r2SCAN meta-GGA predicts that GaSc2N3 (Imm2) has an electron band mass of 0.72 m_e.

HSE06 hybrid DFT predicts that magnesium metagermanate (MgGeO3) (P21/c) has a calculated min. direct gap of 4.96 eV. Experiment gives MgGeO3 (Pbca) an optical gap of 5.68 eV (polycrystal, 295 K, diffuse reflectance).